Simulation summary

formula & space group & case & measured & theory & result \\
\hline
Si$_{2}$V & F222 & spin-orbit: if heavy & Si2V (P6222): Sommerfeld coefficient = 6.06 mJ/(mol K²) (low-temperature specific heat) & r2SCAN with the coupling to phonons & electronic heat capacity coefficient calculated with r2SCAN, after any correction for spin-orbit interaction 3.76 mJ/(mol K²) \\
Nb3S4 & P63/m & spin-orbit: if heavy & Sommerfeld coefficient = 13.58 mJ/(mol K²) & r2SCAN with the coupling to phonons & electronic heat capacity coefficient calculated with r2SCAN, after any correction for spin-orbit interaction 18.12 mJ/(mol K²) \\
B$_{4}$Rh$_{4}$Y & P4$_{2}$/n & - & B4Rh4Y (CeCo4B4 type, P42/nmc): Sommerfeld coefficient = 21.96 mJ/(mol K²) (heat capacity) & r2SCAN with the coupling to phonons & electronic heat capacity coefficient calculated with r2SCAN, after any correction for spin-orbit interaction 6.35 mJ/(mol K²) \\
ε-FeSi-type NiSi & - & - & NiSi (Pnma): Sommerfeld coefficient = 1.73 mJ/(mol K²) & r2SCAN with the coupling to phonons & electronic heat capacity coefficient calculated with r2SCAN, after any correction for spin-orbit interaction 1.61 mJ/(mol K²) \\
B$_{2}$Ru & R$\bar{3}$m & spin-orbit: if heavy & B2Ru (Pmmn): Sommerfeld coefficient = 1.65 mJ/(mol K²) (from 0.085 to 3 K, from the heat capacity, on a polycrystal) & r2SCAN with the coupling to phonons & electronic heat capacity coefficient calculated with r2SCAN, after any correction for spin-orbit interaction 7.36 mJ/(mol K²) \\
face-centered cubic Ag & - & - & Sommerfeld coefficient = 0.65 mJ/(mol K²) (fcc) & r2SCAN with the coupling to phonons & electronic heat capacity coefficient calculated with r2SCAN, after any correction for spin-orbit interaction 0.70 mJ/(mol K²) \\
BMo & Pnma & spin-orbit: if heavy & BMo (phase not stated): Sommerfeld coefficient = 2.32 mJ/(mol K²) & r2SCAN with the coupling to phonons & electronic heat capacity coefficient calculated with r2SCAN, after any correction for spin-orbit interaction 4.76 mJ/(mol K²) \\
AuSi$_{3}$Sr & I4mm & - & Sommerfeld coefficient = 6 mJ/(mol K²) (BaNiSn3 type, polycrystal, specific heat), superconducting temperature = 1.6 K (BaNiSn3 type, polycrystal, electrical resistivity) & Eliashberg theory (on r2SCAN's linear response, with PBEsol's spin-orbit correction) & electronic heat capacity coefficient calculated with r2SCAN, after any correction for spin-orbit interaction 4.27 mJ/(mol K²); superconducting transition temperature from anisotropic Eliashberg theory in r2SCAN, including any correction for spin-orbit coupling 1.3 K; electron-phonon coupling strength 0.49; isotropic Eliashberg T$_{c}$ 1.2 K; defect-free London length λ$_{L}$ calculated with r2SCAN, including the spin-orbit correction if any 49 nm; intrinsic coherence length ξ$_{0}$ (r²SCAN, SOC-corrected where applicable) 659 nm \\
NaCl-type SSc & - & spin-orbit: if heavy & Sommerfeld coefficient = 5.16 mJ/(mol K²) (below 9 K, from the specific heat, on a polycrystal) & r2SCAN with the coupling to phonons & electronic heat capacity coefficient calculated with r2SCAN, after any correction for spin-orbit interaction 4.56 mJ/(mol K²) \\
D023-Ga$_{3}$Zr & - & - & Ga3Zr (tetragonal, I4/mmm): Sommerfeld coefficient = 2.5 mJ/(mol K²) & r2SCAN with the coupling to phonons & electronic heat capacity coefficient calculated with r2SCAN, after any correction for spin-orbit interaction 2.52 mJ/(mol K²) \\
Cu$_{2}$Ti$_{3}$ & P4/nmm & spin-orbit: if heavy & Cu0.4Ti0.6 (alloy, amorphous): Sommerfeld coefficient = 4.79 mJ/(mol K²) (melt-spun ribbon, pulse calorimetry) & r2SCAN with the coupling to phonons & electronic heat capacity coefficient calculated with r2SCAN, after any correction for spin-orbit interaction 8.39 mJ/(mol K²) \\
AlCTi$_{2}$ MAX phase & - & - & Sommerfeld coefficient = 4.6 mJ/(mol K²) (MAX phase, low-temperature heat capacity) & r2SCAN with the coupling to phonons & electronic heat capacity coefficient calculated with r2SCAN, after any correction for spin-orbit interaction 3.30 mJ/(mol K²) \\